How well do first-principles methods describe chalcopyrite AgGaTe2?

### Cohesive energy
| source | value | notes |
|---|---|---|
| diffusion Monte Carlo on cohesion (with LDA's fixed nodes) | 3.01 eV/atom | calculated |
| r²SCAN | 2.9 eV/atom | calculated |
| AFQMC on cohesion (with the RPA's size correction) | 2.98 eV/atom | calculated |
| GGA-PBE | 2.78 eV/atom | calculated |
| the RPA on formation and cohesion (on PBEsol's orbitals) | 2.73 eV/atom | calculated |
| r2SCAN+rVV10 | 3.1 eV/atom | calculated |
| lab | 2.81 eV per atom | mass spectrometry |

### Lattice thermal conductivity at 300 K
| source | value | notes |
|---|---|---|
| Boltzmann equation in r2SCAN | 1.7 W/(m K) | calculated |
| Boltzmann equation in PET-MAD, on a structure that the potential relaxed and DFT didn't, by the Boltzmann equation in a learned potential | 2.39 W/(m K) | calculated |
| Boltzmann equation in r2SCAN+rVV10 | 1.57 W/(m K) | calculated |
| Boltzmann equation in the hybrid HSE06, by the Boltzmann equation in HSE06 | 2.08 W/(m K) | calculated |
| Slack's formula on r2SCAN+rVV10's elastic constants | 1.2 W/(m K) | calculated |
| PET-OMAD-S (machine-learned potential) | 2.109 W/(m K) | calculated |
| Boltzmann equation in PBEsol | 2.46 W/(m K) | calculated |
| r2SCAN+rVV10 | 1.6 W/(m K) | calculated |
| r²SCAN | 1.973 W/(m K) | calculated |
| GGA-PBEsol | 2.735 W/(m K) | calculated |
| lab | 1 W/(m K) | thermal conductivity, chalcopyrite, 300 K |
| lab | 1.7 W/(m K) | thermal conductivity, polycrystal, 300 K |
| lab | 1.94 W/(m K) | thermal conductivity, polycrystal, 295 K, laser flash |

### Density
| source | value | notes |
|---|---|---|
| GGA-PBEsol | 6.024 g/cm³ | calculated |
| HSE | 5.82 g/cm³ | calculated |
| DFT-LDA | 6.206 g/cm³ | calculated |
| r²SCAN | 5.85 g/cm³ | calculated |
| r2SCAN+rVV10 | 5.96 g/cm³ | calculated |
| r2SCAN0 | 5.91 g/cm³ | calculated |
| GGA-PBE | 5.68 g/cm³ | calculated |
| r2SCANh | 5.88 g/cm³ | calculated |
| HSEsol | 6.05 g/cm³ | calculated |
| HSE06+D3 | 6.15 g/cm³ | calculated |
| lab | 6.05 g/cm³ | chalcopyrite, X-ray |
| lab | 5.96 g/cm³ | chalcopyrite |
| lab | 6.08 g/cm³ | chalcopyrite, 298 K |

### Entropy at 300 K
| source | value | notes |
|---|---|---|
| r²SCAN | 179 J/(K mol AgGaTe2) | calculated |
| GGA-PBEsol | 177.4 J/(K mol AgGaTe2) | calculated |
| PET-OMAD-S (machine-learned potential) | 177.9 J/(K mol AgGaTe2) | calculated |
| lab | 186.8 J/(mol K) | standard entropy, 298 K, EMF |

### Lattice constant c
| source | value | notes |
|---|---|---|
| rev-vdW-DF2 | 12.2 Å | calculated |
| GGA-PBEsol | 12.14 Å | calculated |
| r2SCAN+D4 | 12.06 Å | calculated |
| DFT-LDA | 12.03 Å | calculated |
| r²SCAN | 12.14 Å | calculated |
| PBE0 | 12.13 Å | calculated |
| vdW-DF3-opt2 | 12.18 Å | calculated |
| optB88-vdW | 12.27 Å | calculated |
| GGA-PBE | 12.33 Å | calculated |
| rVV10 | 12.36 Å | calculated |
| HSE | 12.14 Å | calculated |
| BLYP | 12.64 Å | calculated |
| r2SCAN-L | 12.13 Å | calculated |
| r2SCAN+D3 | 12.05 Å | calculated |
| lab | 11.96 Å | chalcopyrite, 298 K |
| lab | 11.95 Å | chalcopyrite, 298 K |
| lab | 11.94 Å | - |

### Melting point
| source | value | notes |
|---|---|---|
| r²SCAN | 927 K | calculated |
| GGA-PBEsol | 788.5 K | calculated |
| lab | 705 °C, or 978 K | chalcopyrite |

### Longitudinal speed of sound
| source | value | notes |
|---|---|---|
| GGA-PBE | 3.404 km/s | calculated |
| MACE-MPA-0 (machine-learned potential) | 3.152 km/s | calculated |
| r²SCAN | 3.472 km/s | calculated |
| PET-OMat-S (machine-learned potential) | 3.281 km/s | calculated |
| PET-OMAD-S (machine-learned potential) | 3.397 km/s | calculated |
| WC | 3.497 km/s | calculated |
| r2SCAN+rVV10, from the elastic constants | 3.49 km/s | calculated |
| PET-MAD-S 1.6 (machine-learned potential) | 3.403 km/s | calculated |
| SevenNet-l3i5+D3(BJ) (machine-learned potential) | 3.052 km/s | calculated |
| GGA-PBEsol | 3.49 km/s | calculated |
| r2SCAN+rVV10 | 3.49 km/s | calculated |
| SevenNet-l3i5 (machine-learned potential) | 3.125 km/s | calculated |
| DFT-LDA | 3.616 km/s | calculated |
| PBE+D3 | 3.41 km/s | calculated |
| lab | 2.99 km/s | - |

### Band gap
| source | value | notes |
|---|---|---|
| GW (G₀W₀@r2SCAN) | 1.26 eV | calculated |
| HSE06@PBE | 1.11 eV | calculated |
| r²SCAN | 0.74 eV | calculated |
| GW (G₀W₀@HSE06) | 1.42 eV | calculated |
| HSE | 1.19 eV | calculated |
| DFT-LDA | 0.26 eV | calculated |
| r2SCAN, corrected for spin-orbit coupling | 0.56 eV | calculated |
| EV93 | 0.75 eV | calculated |
| r2SCAN+D3(BJ) | 0.75 eV | calculated |
| GGA-PBEsol | 0.27 eV | calculated |
| revPBE+D3 | 0.47 eV | calculated |
| rev-vdW-DF2 | 0.13 eV | calculated |
| OFR2 | 0.52 eV | calculated |
| GGA-PBE | 0.20 eV | calculated |
| lab | 1.32 eV | chalcopyrite, 298 K, direct |
| lab | 1.32 eV | chalcopyrite, direct |

### Debye temperature
| source | value | notes |
|---|---|---|
| SevenNet-l3i5 (machine-learned potential) | 159.1 K | calculated |
| r²SCAN | 187.5 K | calculated |
| PBE+D3 | 176.4 K | calculated |
| GGA-PBE | 177.4 K | calculated |
| SevenNet-l3i5+D3(BJ) (machine-learned potential) | 130.7 K | calculated |
| r2SCAN+rVV10, from the elastic constants | 182 K | calculated |
| r2SCAN+rVV10 | 184 K | calculated |
| DFT-LDA | 190.4 K | calculated |
| PET-MAD-S 1.6 (machine-learned potential) | 180.4 K | calculated |
| MACE-MPA-0 (machine-learned potential) | 168.1 K | calculated |
| PET-OMat-S (machine-learned potential) | 175.9 K | calculated |
| PET-OMAD-S (machine-learned potential) | 182.9 K | calculated |
| WC | 174.3 K | calculated |
| GGA-PBEsol | 186.9 K | calculated |
| lab | 212 K | chalcopyrite |
| lab | 182 K | calorimetric, low-temperature heat capacity |

### Lattice constant a
| source | value | notes |
|---|---|---|
| SCAN | 6.321 Å | calculated |
| PBE0 | 6.375 Å | calculated |
| r²SCAN | 6.357 Å | calculated |
| r2SCANh | 6.361 Å | calculated |
| PBE+D3 | 6.316 Å | calculated |
| HSE | 6.38 Å | calculated |
| BLYP | 6.567 Å | calculated |
| GGA-PBEsol | 6.27 Å | calculated |
| optB86b-vdW | 6.361 Å | calculated |
| LAK | 6.537 Å | calculated |
| GGA-PBE | 6.406 Å | calculated |
| vdW-DF3-opt2 | 6.355 Å | calculated |
| HSEsol | 6.29 Å | calculated |
| DFT-LDA | 6.193 Å | calculated |
| lab | 6.301 Å | chalcopyrite, 298 K |